First-principles data

Formula; Symmetry; System; Method; Remark; Result; lab value
Hf2AlN MAX phase; -; ISPIN = 1; r²SCAN; -; formation energy per atom -1.17 eV per atom; -
thallous triiodide; R-3m; -; r²SCAN+rVV10; -; formation energy per atom -0.27 eV per atom; -
Ca2OsBiO6; R-3; biaxially strained by -3% in the (0001) plane, cell otherwise fixed; GGA-PBEsol; -; calculated Eg 0.00 eV; -
MgPbTi2O6; Pmm2; -; LAK; -; calculated min. direct gap 3.655 eV; -
full-Heusler Pd2HfIn(111) surface; -; top layer half a layer of In, then Pd; r²SCAN; -; scalar surface stress ½ Tr f (positive if tensile) 2.2 N/m; -
C12H14N2O4SZn; P-1; -; r²SCAN + SOC; -; Eg (r2SCAN+SOC) 2.34 eV; -
AgRuO3; R-3c; -; r²SCAN shifted to the HSE06 gap; -; "calculated onset–gap separation (E_onset − E_gap) 0.02 eV; E_onset (direct absorption, α = 10/μm) 1.73 eV; coefficient of direct absorption for 589 nm light 32 per μm; ideal PCE at 0.5 μm absorber thickness (direct transitions only) 29.0 %"; -
MoNi3; Pmmn; -; r²SCAN; -; "stiffness matrix element C11 442 GPa; stiffness matrix element C12 145 GPa; stiffness matrix element C13 162 GPa; stiffness matrix element C22 444 GPa; stiffness matrix element C23 190 GPa; stiffness matrix element C33 422 GPa"; -
La3Pd2Sn4; C2/m; -; r²SCAN; -; "occupation n_5d per La atom 2.0; centre of gravity of the occupied La 5d states with respect to the Fermi energy -1.96 eV; occupation n_4f per La atom 0.2; centre of gravity of the occupied La 4f states with respect to the Fermi energy -1.36 eV; occupation n_4d per Pd atom 9.3; centre of gravity of the occupied Pd 4d states with respect to the Fermi energy -2.97 eV"; -
BaCd4Ge2; P42/mnm; -; PBEsol with the coupling to phonons; -; electronic specific heat coefficient γ 10.91 mJ/(mol K²); -
Ca3Mn2AmO8; P4mm; -; r²SCAN+U; -; calculated Eg 0.00 eV; -
Li2YbTa2O7; I4/mmm; -; HSE; -; calculated Eg 0.64 eV; -
Sc3NiAg; Fmmm; -; r²SCAN; -; "ε′(633 nm) -4.1; imaginary part of the relative permittivity at 633 nm 12"; -
Pnnm OsP2(010) on F-43m AlP(111)A; -; -; r²SCAN+rVV10; -; "work of interfacial separation 1.73 J/m²; shortest interatomic distance across the interface 2.25 Å; interfacial dipole -0.35 eV"; -
YAsSe; P4/nmm; -; r²SCAN; -; "occupation n_4d per Y atom 1.9; occupation n_4s per As atom 1.7; centre of gravity of the occupied As 4s states with respect to the Fermi energy -10.48 eV; occupation n_4p per As atom 3.4; centre of gravity of the occupied As 4p states with respect to the Fermi energy -2.79 eV; occupation n_4p per Se atom 4.6"; -
NaYMnWO6; P21; -; r²SCAN+U; -; formation energy per atom -2.70 eV per atom; -
Pt5Cu4Zn; P4/mmm; -; r²SCAN; -; ρλ product along the least favorable axis 12.9 ×10⁻¹⁶ Ω m²; -
Sr2Pd3PtAl4; P-4m2; -; r²SCAN; -; "first-neighbor distance r(Pd–Al) 2.52 Å; first-neighbor distance r(Pt–Al) 2.52 Å; first-neighbor distance r(Sr–Pd) 3.31 Å"; -
Ra3CdGe2O8; P-3m1; -; HSE; -; "calculated direct gap Eg^dir 4.56 eV; calculated band-gap energy (incl. SOC) 4.39 eV; calculated Eg^dir (with SOC) 4.47 eV"; -
Ba3SrMo4O16; P1; -; r²SCAN; -; "ε∞ 3.40; ε0 − ε∞ 6.07; refractive index n 1.84; birefringence 0.005; electronic zero-frequency reflectivity R(0) 0.088; electronic polarizability 41.3 Å³ per formula unit"; -
TaCu3; Fm-3m; -; HSE; -; "average DOS within approximately ±0.2 eV of the Fermi level 0.251 states/eV per atom; ⟨vF⟩ 5.762 10⁵ m/s"; -
In2Se3; Imm2; O on Se's site, site 4d at 0 0.35 0.21, in the growth that favours it most; r²SCAN+rVV10 with HSE06 band edges; -; "defect formation energy ΔHD,q (q = +1, EF = EV) 0.86 eV; defect formation energy ΔHD,q (q = 0, EF = EV) 1.05 eV; defect formation energy ΔHD,q (q = -1, EF = EV) 2.80 eV"; -
BaZnAsF; P4/nmm; zinc vacancy (V_Zn); DD-RSH-CAM; further charges may be stable; "ε(2+/0) − Ev 0.25 eV; Ec − ε(2+/0) 1.20 eV; ε(0/2−) − Ev 0.37 eV; Ec − ε(0/2−) 1.08 eV"; -
ordered HgSn0.5Ge0.5P2; I-4; -; DFT-LDA; -; formation energy per atom 0.00 eV per atom; -
Zr5In4; I4/mmm; -; r²SCAN; -; "shear modulus of elasticity 42 GPa; elastic modulus (E) 110 GPa"; -
NaLi2Zr3Rh3Sn3; Imm2; -; HISS; doubtful; harmonic mean of the directional hole effective masses 0.525 m_e; -
KDN; P21/c; -; r²SCAN + SOC; -; "spin splitting ΔEVB 0.00 meV; k-linear spin-splitting coefficient of the valence band 0.00 eV Å; CB spin splitting 0.00 meV; conduction-band spin-splitting constant α 0.00 eV Å"; -
CaYCuTe2S; Cmcm; -; r²SCAN; -; "a-axis hole effective mass 0.46 m_e; hole effective mass along [010] 0.63 m_e; hole eff. mass (c direction) 0.89 m_e"; -
NbWFe4; P63mc; double counting: fixed, bands: r2scan, kelvin: 600; r²SCAN+DMFT at 600 K with a fixed double counting; -; DMFT magnetic-ion character of the band-edge states (lesser of the two edge values, 0 if there is no gap or a broad band defines it) 0.00 %; -
C6H4Cl2CuN2S; P21/m; -; r²SCAN+rVV10; -; "bandgap pressure coefficient αP -52.2 meV/GPa; calculated hydrostatic deformation potential of the gap (dE_g/dlnV) 0.97 eV; calculated change in the smallest direct energy gap per unit volumetric strain 0.67 eV; relative change in magnetic moment per unit volumetric strain, (dM/M)/(dV/V) 0.05; B 18.7 GPa"; -
C6H7N3OS; P21/c; under 2 GPa pressure; r²SCAN+D3(BJ); -; mean atomic volume 9.2 A^3/atom; C6H7N3OS (P21/c) at ambient pressure: volume 10.88 Å³/atom (293 K, diffraction)
melt-quenched amorphous Al-Ti-La-O (cation ratio Al:Ti:La = 65:19:16); -; -; r²SCAN+rVV10; a learned potential made the glass; mass density (ρ) 3.98 g/cm^3; -